First-principles data

DFT (PBEsol) gives Al2PSb [P3m1] (at 1 GPa) a mean atomic volume of 24.1 Å³ per atom.
DFT (PBEsol) gives Rh4Sb4SeS3 [R3] a mean atomic volume of 18.4 Å³ per atom.
r2SCAN meta-GGA predicts that Ni2SiP [Pbca] has a mean atomic volume of 12.3 Å³ per atom.
r2SCAN+rVV10 gives RbNaAgSb [P2_1/m] a mean atomic volume of 31.0 Å³ per atom.
r2SCAN meta-GGA gives Rb6Au3O [R-3] a mean atomic volume of 42.0 Å³ per atom.
r2SCAN meta-GGA gives Y3NiIn3Ge2 [P-62m] a mean atomic volume of 21.6 Å³ per atom.
PET-OMat-S (machine-learned potential) gives Si2Ge [P6_3/mmc] a mean atomic volume of 16.5 Å³ per atom.
As measured, HfO2 (Pbca) has a volume of 11.04 Å³/atom (diffraction). r2SCAN meta-GGA predicts that orthorhombic-I HfO2 has a mean atomic volume of 11.0 Å³ per atom.
mBEEF gives AgHg2GaTe4 [I-42m] a mean atomic volume of 32.6 Å³ per atom.
DFT (PBEsol) gives Ba5Bi2OS [P4/mmm] a mean atomic volume of 36.0 Å³ per atom.
DFT (PBEsol) gives Zr6ScGa2O3 [C2/m] a mean atomic volume of 16.2 Å³ per atom.
r2SCAN+D3(BJ) gives TaRe2S4Se2 [P3m1] a mean atomic volume of 20.1 Å³ per atom.